DFT results

Calculations on sodium yttrium scandium selenide (Na₃Y₂ScSe₆) in C2/m with r²SCAN+rVV10 yield an Y-site V_zz of 0.90 ×10²¹ V/m², an electric field gradient asymmetry η at the yttrium nucleus of 0.11, a Sc-site V_zz of -0.182 ×10²¹ V/m², an electric field gradient asymmetry η at the scandium nucleus of 0.48, an abs(C_Q) for Sc of 0.971 MHz and a highest Sc NQR frequency of 0.203 MHz.
With r²SCAN+rVV10 shifted to the HSE06 gap, we obtain for CuP4Se4I in Cmce a long-wavelength limit of the optical refractive index n_∞ of 2.58, an electronic dielectric constant of 6.67, a n at 589 nm of 2.82, a long-wavelength refractive-index anisotropy of 0.299, a birefringence at 589 nm of 0.381 and a threshold energy for direct absorption of 1 per micrometer of 2.67 eV.
With r2SCAN meta-GGA, we obtain for intermetallic Zr₂AuAl in P4/mmm a calculated VBM–CBM gap of 0.00 eV.
With r²SCAN+rVV10 with HSE06 band edges, we obtain for a Sn-for-Bi substitution in lanthanum bismuth selenide (LaBi₃Se₆) in P2₁/m (2e Wyckoff site, (x, y, z) = (0.6, 0.25, 0.15)) a (+/0) level relative to the valence band maximum of 0.59 eV, a (+/0) level's depth below the conduction band minimum of 0.98 eV, a (0/−) level relative to the valence band maximum of 0.64 eV and a (0/−) level's depth below the conduction band minimum of 0.94 eV.
With r2SCAN meta-GGA, we obtain for Y2RhZn16 in R3m a Bader partial charge averaged over Y sites of 1.65 e, a Bader partial charge averaged over Rh sites of -0.84 e and a Bader partial charge averaged over Zn sites of -0.15 e.
Calculations on a Zr-for-Nd substitution in neodymium erbium sulfide (NdEr₃S₆) in P2₁/m (at the allowed chemical potentials that minimize its formation energy) with r²SCAN with HSE06 band edges (remark: further charges may be stable) yield an E_form (E_F at midgap) of 0.35 eV.
With DFT (PBEsol), we obtain for a neutral Ni vacancy (next to 2 Co, 4 Ni and 6 Pt) in CoPt4Ni3 in C2/m (24-atom cell) a DOS within ~0.4 eV of E_F of 1.287 states/eV per atom, a spin polarisation near the Fermi level of -51.28 %, a net spin magnetic moment per cell of 14.92 μ_B and a largest atomic spin magnetic moment of 2.004 μ_B.
With r²SCAN shifted to the HSE06 gap, we obtain for sodium aluminum selenide (NaAlSe₂) in C2/c a threshold energy for direct absorption of 1 per micrometer of 3.62 eV, a calculated energy difference ΔE (absorption onset minus band gap) of 0.28 eV, a threshold energy for direct absorption of 10 per micrometer of 4.48 eV, a direct absorption coefficient at 589 nm of 0.00 per μm and an ideal solar cell efficiency η (thickness L = 0.5 μm, direct absorption) of 0.8 %.
Experiment gives C7H5N (Pc) a volume of 10.72 Å³/atom (135 K, diffraction). Calculations on benzonitrile in Pc with r²SCAN+rVV10 yield a volume per atom of 10.1 Å³/atom.
Calculations on Na₂NpSbSe₄ in P2/m with r²SCAN+rVV10 yield a maximum integrated spin magnetization within an atomic sphere of 3.73 μ_B.
With r2SCAN meta-GGA, we obtain for a dilute As solute in nickel palladium silicide (NiPd₃Si₄) in P2₁/m (remark: it replaces Si) a solution energy at the solubility limit of 0.85 eV and a relaxation volume ΔV_rel of 3.5 Å³ per solute atom.
Calculations on intermetallic YRhBi₂(100) surface in P4/nmm (t_film = 11.3 Å) with DFT (PBEsol) yield a calculated VBM–CBM gap of 0.00 eV.
Calculations on C₁₀H₂₆O₆P₂Sn in P1̄ with r²SCAN+rVV10 yield a C 2p orbital occupancy per atom of 3.2, a centre of gravity of the occupied C 2p states with respect to the top of the valence band of -3.52 eV, a P 3p orbital occupancy per atom of 1.5, a centre of gravity of the occupied P 3p states with respect to the top of the valence band of -5.60 eV, an O 2p orbital occupancy per atom of 4.8 and a centre of gravity of the occupied O 2p states with respect to the top of the valence band of -3.05 eV.
With DFT (PBEsol), we obtain for Ba₃OSe₂ in P3̄m1 (at the lattice parameters of Ba₃OS₂) a calculated minimum direct band gap of 1.704 eV.
Calculations on intermetallic Y₈RhAu₂ in C2/m with r2SCAN meta-GGA yield an Y 4d orbital occupancy per atom of 2.1, an occupied Y 4d band centre relative to E_F of -1.47 eV, a Rh 4d orbital occupancy per atom of 8.4, an occupied Rh 4d band centre relative to E_F of -2.64 eV, an Au 5d orbital occupancy per atom of 9.5 and an occupied Au 5d band centre relative to E_F of -5.05 eV.
With r²SCAN with HSE06 band edges, we obtain for a P interstitial defect in zinc-blende Ge₀.₅Si₀.₅ an emission peak energy for radiative hole capture in charge state -1 of 0.45 eV.
With r²SCAN with HSE06 band edges, we obtain for a W-for-Sb substitution in AgCu₂SbS₄ in I4̄2m (at the allowed chemical potentials that minimize its formation energy) an E_form (E_F at midgap) of 0.76 eV.
With DFT (PBEsol), we obtain for SiSe2 in Ibam a lowest ω_opt(Γ) (< 0 if imaginary) of -29.41 cm⁻¹.
Calculations on Pd4Zn in Fdd2 with r2SCAN meta-GGA yield a shortest Pd–Zn bond length of 2.59 Å.
With r2SCAN meta-GGA, we obtain for MnFeCoSi in F-43m an unscreened free-electron (Drude) plasma energy of 5.70 eV, a lowest plasmon frequency of 19.77 eV, an absorptance averaged over the solar spectrum in the opaque limit of 41 %, a fraction of daylight transmitted by a 10-nm-thick film of 20 % and an absorptive part ε_2 of the interband dielectric function averaged from 800 to 2500 nm of 18.
As measured, Na2O (Fm-3m) has a formation enthalpy of -414.22 kJ/mol (298.15 K). With HSE06 hybrid DFT, we obtain for sodium oxide in R3̄m a ΔE_f of -1.11 eV/atom.
With r²SCAN+rVV10, we obtain for ordered Sr₀.₅Ca₀.₅TiO₃ in I4̄2m an electron effective mass of 0.83 m_0.
With DFT-LDA, we obtain for Al2Te3Se2 in Cm a volume per atom of 26.9 Å³/atom.
With r²SCAN with HSE06 band edges, we obtain for a S-for-O substitution in beta-antimony tetroxide (Wyckoff position 8f (0.19, 0.45, 0.68)) a (0/2−) level relative to the valence band maximum of 3.34 eV and a (0/2−) level's depth below the conduction band minimum of 0.17 eV.
With r2SCAN meta-GGA, we obtain for silver chromium tantalum sulfide (Ag₂Cr₃TaS₈) in P1 an average Bader volume per Ag atom of 25.5 Å^3, an average Bader volume per Cr atom of 9.5 Å^3, an average Bader volume per Ta atom of 11.8 Å^3 and an average Bader volume per S atom of 25.0 Å^3.
Calculations on Ca₅NbN₄F₂ in Amm2 with r2SCAN meta-GGA yield a Nb-site V_zz of 0.72 ×10²¹ V/m², an electric field gradient asymmetry η at the niobium nucleus of 0.23, an abs(C_Q) for Nb of 5.60 MHz, a highest Nb NQR frequency of 0.929 MHz, a F-site V_zz of 1.56 ×10²¹ V/m² and an electric field gradient asymmetry η at the fluorine nucleus of 0.95.
With r²SCAN + SOC, we obtain for electrons in ordered Sn₀.₇₅Ge₀.₂₅O₂ in Immm a maximum power factor divided by relaxation time at 300 K of 1.9 ×10¹⁰ W/(m K² s), a maximum power factor divided by relaxation time at 600 K of 5.4 ×10¹⁰ W/(m K² s) and a maximum power factor divided by relaxation time at 900 K of 9.7 ×10¹⁰ W/(m K² s).
With r2SCAN meta-GGA, we obtain for lanthanum manganese carbide (La₃Mn₂C₆) in P6₃/m a C 2p orbital occupancy per atom of 3.1 and an occupied C 2p band centre relative to E_F of -4.66 eV.
With r²SCAN+rVV10, we obtain for Hg₂GeSe in Pmn2₁ a DOS(E_F) of 0.15 per eV per atom.
Calculations on barium lanthanum phosphide (BaLa₅P₆) in C2/m with r²SCAN+rVV10 yield a bare plasma frequency ω_pl of 2.47 eV, an RMS Fermi velocity of 3.13 ×10⁵ m/s, a product of resistivity and mean free path of 27.5 ×10⁻¹⁶ Ω m², a plasma frequency along the direction where it is lowest of 2.36 eV, a maximum plasma frequency of 2.57 eV and a resistivity × MFP along the best axis of 25.3 ×10⁻¹⁶ Ω m².
Calculations on a pair made of an Al-for-Ga substitution and a N-for-O substitution in monoclinic gallium oxide with HSE06 hybrid DFT (remark: Al_Ga–N_O(+5) may not be converged; the host may rearrange around Al_Ga–N_O(+5)) yield a complex binding energy (Fermi level at the host's own trapped hole's level, > 0 is attractive) of 0.23 eV.
Calculations on holes in barium strontium gold phosphide (BaSrAuP) in F4̄3m with HSE06 + SOC yield a maximum power factor divided by relaxation time at 300 K of 34 ×10¹⁰ W/(m K² s), a maximum power factor divided by relaxation time at 600 K of 96 ×10¹⁰ W/(m K² s) and a maximum power factor divided by relaxation time at 900 K of 150 ×10¹⁰ W/(m K² s).